| crystal | space group | case | functional | remark | result | experiment |
|---|---|---|---|---|---|---|
| CsK4Hg3F12 | Im-3 | - | r2SCAN meta-GGA | - | total spin mag. moment incl. SO coupling 0.31 μB per formula unit | - |
| CsRbCd2P2(11-20) surface | P-3m1 | d_slab = 4.4 Å | mBEEF | - | surface electron affinity χ 1.11 eV | - |
| Na2CrF4 | P21/c | - | r2SCAN+U shifted to the HSE06 gap | - | n(0) 1.44; ion-clamped dielectric constant 2.07; refractive index at a wavelength of 589 nm 1.45; long-wavelength birefringence 0.021; birefringence at 589 nm 0.028; ν_d 50 | - |
| AgIn(SO4)2 | C2/m | vacant Ag site | r2SCAN with HSE06 band edges | further charges may be stable | zero-phonon energy for electron capture at a centre of charge 0 2.99 eV; Franck-Condon shift d_FC for capture of an electron by a center of charge 0 0.95 eV; average phonon energy for electron capture in charge state 0 78 meV; classical ΔE_b for nonradiative electron capture at charge 0 1.10 eV; PL peak position for radiative electron capture by the 0 charge state 2.05 eV; spectral width of the emission at T = 300 K (e⁻ capture, initial q = 0) 0.67 eV | - |
| Cd3Zn2Se2Te3 | R3m | - | MACE-MPA-0+D3(BJ) (machine-learned potential) | without LO-TO splitting | highest Γ-point phonon frequency 210 cm⁻¹ | - |
| GaAl2CrS6 | C2/c | at 600 K | r2SCAN meta-GGA | - | median mean free path Λ of thermal energy carriers 41 nm; median speed of heat-carrying phonons 3.8 km s⁻¹; median relaxation time τ of the heat carriers 9.9 ps | - |
| Cr5Si | Cmmm | - | r2SCAN meta-GGA | - | formation energy per atom -0.06 eV atom⁻¹ | - |
| CeScO3 | Pnma | - | r2SCAN+U | - | band gap pressure coefficient -4.9 meV/GPa; computed band gap volume deformation potential 0.83 eV; computed dE_g^dir/d ln V 0.63 eV; d(log moment)/d(log volume) 0.08; bulk modulus (K) 169 GPa | bulk modulus 177 GPa (orthorhombic perovskite, 300 K, synchrotron powder XRD) |
| Pm-3m HoTl(100) on P4/ncc Sr3SiO5(101) | - | - | r2SCAN+rVV10 | this method failed a lab check: work of separation | work of separation 1.86 J m-2 | - |
| P2Se7 | P-1 | - | r2SCAN+rVV10 | - | mean Bader atomic volume of phosphorus 15.2 Å³; mean Bader atomic volume of selenium 30.6 Å³ | - |
| Ca2AgCoN2 | Pmmm | - | r2SCAN meta-GGA | - | net spin moment 0.00 μB per atom | - |
| TiAlGe | P4/nmm | - | r2SCAN meta-GGA | - | interband imaginary permittivity ε″ at 0.5 eV 13; interband imaginary permittivity ε″ at 0.75 eV 11; interband imaginary permittivity ε″ at 1 eV 15; interband imaginary permittivity ε″ at 1.25 eV 22; interband imaginary permittivity ε″ at 1.5 eV 20; interband imaginary permittivity ε″ at 2 eV 21 | - |
| Y2VIr3 | R-3m | - | GGA-PBEsol | - | density of states within about 0.4 eV of the Fermi energy 0.605 states/eV per atom | - |
| CdGeN2 (cadmium germanium nitride) | I-42d | - | r2SCAN meta-GGA | - | Frohlich constant for electrons 0.401; electron polaron binding energy 29 meV; m*_pol (electron) 0.16 m_0; ⟨ħω_LO⟩ 71 meV | - |
| Ca3P2 (calcium phosphide) | C2/m | - | r2SCAN+rVV10 | - | % change in a per 1% change in cell volume 0.61; per cent change in b-axis length for a unit-cell volume change of 1 per cent 0.09; per cent change in c-axis length for a unit-cell volume change of 1 per cent 0.34 | - |
| YNb2Al4(100) surface | I4/mmm | top layer 2 Al, then YNb2 | r2SCAN meta-GGA | - | displacement of surface aluminum atoms away from the middle of the slab -0.05 Å | - |
| In4AlAs4Sb | R3m | shear strain of +0.75% between the [1-100] and [11-20] directions | GGA-PBEsol | - | strain energy per atom 0.137 meV per atom; τ 0.215 GPa | - |
| MgNiZn2 | I4/mmm | - | r2SCAN meta-GGA | - | D(E_F) 0.25 per eV per atom | - |
| Sr3In2Ge2 | Immm | - | r2SCAN meta-GGA | - | mean Bader atomic volume of strontium 22.2 Å³; mean Bader atomic volume of indium 33.1 Å³; mean Bader atomic volume of germanium 40.9 Å³ | - |
| C6H5FN2S2 | P21/c | - | r2SCAN meta-GGA | doubtful | hole effective mass (harmonic mean over directions) 6.803 m_0 | - |
| Mn4SiO4(TeO3)Br2 | P21/m | - | r2SCAN+U+rVV10 | - | constant-volume specific heat (Cv, 298 K) 0.458 J g⁻¹ K⁻¹ | - |
| LaMoO4Br | Pc | - | r2SCAN meta-GGA | - | n(O 2p) per atom summed over filled states 4.7; band center ε_2p − E_VBM of occupied O states -3.39 eV; n(Br 4p) per atom summed over filled states 5.4; band center ε_4p − E_VBM of occupied Br states -1.51 eV | - |
| Mg2GeZnO4 | Pmm2 | - | SCAN0 | - | computed E_g 3.26 eV | - |
| CaSF | Cmce | - | r2SCAN meta-GGA | - | formation energy per atom -2.89 eV atom⁻¹ | - |